| compound | symmetry | system | functional | remark | result | measured |
|---|---|---|---|---|---|---|
| pyrite-type MnSe2 | - | - | r2SCAN | - | bulk modulus 56 GPa | bulk modulus 56.1 GPa (powder, synchrotron X-ray diffraction in a diamond-anvil cell) |
| TlAg2InTe4 | I-4 | - | r²SCAN with spin–orbit coupling | - | band gap E_g including spin-orbit coupling (r2SCAN) 0.00 eV | - |
| Hf3Ni7Si4 | C2/m | - | r2SCAN | - | avg. Im ε_inter for λ from 800 to 2500 nm 38 | - |
| Pb8Zr4Ti3SiO24 | I4mm | - | r²SCANh | - | ΔH_f -2.56 eV/atom | - |
| V3Zn2N | P4_132 | - | r2SCAN | - | ΔH_f -0.65 eV/atom | - |
| Cr2NiRu | I4/mmm | - | r2SCAN | - | lightness (L*) 83; color coordinate a* -1; colour coordinate b* 2; C* (CIELAB color) 3 | - |
| ZnO-Al2O3-In2O3-SiO2 glass (molar ratio 68.3:16.1:8.1:7.5) | - | - | r²SCAN+rVV10 | a learned potential made the glass | average BEC of Al 2.71 e; average BEC of In 3.10 e; average BEC of O -1.95 e; average BEC of Si 3.24 e; average BEC of Zn 2.08 e | - |
| rutile GeO2 | P42/mnm | at 600 K | r2SCAN | - | Λ_median of heat-carrying phonons 20 nm; median speed of heat-carrying phonons 4.7 km s⁻¹; median phonon scattering time for heat-carrying modes 3.9 ps | - |
| Nb3Ni | Pm-3n | neutral niobium-on-nickel antisite, cell size N_atoms = 32 | HSEsol | - | density of states within about 0.4 eV of the Fermi energy 0.759 states/eV per atom | - |
| Ge2N2O | Cmc2_1 | rhenium incorporated on the germanium sublattice, dopant: Re, 25% | LDA | doubtful: the moment doesn't fit the electron count, so bands are partly filled on this k-mesh | net spin magnetisation per cell 0.828 μ_B; maximum spin magnetic moment on a single atom 0.574 μ_B | - |
| ordered Zr2In0.5Al0.5C | P-6m2 | - | r2SCAN | - | worst-axis resistivity scaling figure of merit ρ_0 × λ 75.7 ×10⁻¹⁶ Ω m² | - |
| PbInO(AsO4) | C2/c | - | r²SCAN shifted to the HSE06 gap | - | refractive index n (λ → ∞) 1.98; high-frequency dielectric constant 3.92; n(589 nm) 2.03; long-wavelength birefringence 0.055; birefringence value (Δn) at λ = 589 nm 0.058; Abbe value 29 | - |
| Sr2In7Si | P-4m2 | - | r2SCAN | - | plasma energy ħω_p 4.07 eV; rms Fermi velocity ⟨v_F²⟩^(1/2) 8.32 ×10⁵ m/s; ρλ 27.7 ×10⁻¹⁶ Ω m²; smallest principal plasma frequency 1.45 eV; highest plasma frequency ω_p in any direction 4.87 eV; product of bulk resistivity and mean free path (ρ_0λ) along the optimal axis 19.8 ×10⁻¹⁶ Ω m² | - |
| orthorhombic BaSi2 | Pnma | - | PBEsol | - | average volume per atom 27.7 Å³/atom | volume 29.03 Å³/atom (diffraction) |
| NaMnBr5 | P-1 | - | r²SCAN+U+rVV10 | - | avg. Bader vol. (Na) 10.2 Å^3; avg. Bader vol. (Mn) 10.3 Å^3; avg. Bader vol. (Br) 34.4 Å^3 | - |
| LaAgF4 | P-6 | - | HSEsol | - | computed E_g 4.79 eV | - |
| CsMgPO4 | Pnma | - | r2SCAN | - | E_hull 0.0 meV per atom; E_coh per atom 5.18 eV/atom; crystal density 3.49 g/cc | - |
| MgCr2SnSe6 | R3 | - | r2SCAN | - | rms atomic displacement of magnesium per Cartesian direction at 298 K 0.108 Å; rms atomic displacement of chromium per Cartesian direction at 298 K 0.082 Å; rms atomic displacement of tin per Cartesian direction at 298 K 0.089 Å; rms atomic displacement of selenium per Cartesian direction at 298 K 0.088 Å | - |
| C5H13ClN2O2S | P21/m | - | r²SCAN+rVV10 | - | electron effective mass along a direction 5° from [001] 0.78 m_e; electron effective mass along [010] 0.98 m_e; electron mass in a direction 5° away from the perpendicular to the b–c plane 2.0 m_e | - |
| Ti5NbCo4 | P4/mmm | (110) slab, 4.2 Å thick film | r2SCAN | doubtful | surface formation energy 2.14 J/m^2 | - |
| Na2GeO3 | Cmc2_1 | temperature: 600 K | r2SCAN | - | 50% quantile of the κ_L-weighted phonon frequency distribution 59 cm⁻¹; 90% quantile of the κ_L-weighted phonon frequency distribution 205 cm⁻¹ | - |
| Ta5Si3(110)/ZnTe(110) Schottky contact | - | - | r²SCAN+rVV10 with HSE06 band edges | this method failed a lab check: a barrier's change between two metals on one substrate | n-type Schottky barrier height 0.98 eV; p-type Schottky barrier height 1.05 eV | - |
| Be3ZnPo4 | Pmn21 | interstitial H | r²SCAN, against HSE06's band edges | - | depth of the donor charge transition level from the CBM 1.57 eV; acceptor ionisation energy (E_A − E_V) 0.25 eV; deepest defect transition level, from the nearer of the VBM and CBM 0.25 eV; defect formation energy of interstitial hydrogen in the +1 charge state for E_F at the top of the valence band 1.62 eV | - |
| Zn8B12O25 | Cm | - | r²SCAN+rVV10 | - | shear modulus G 85 GPa; E 215 GPa | - |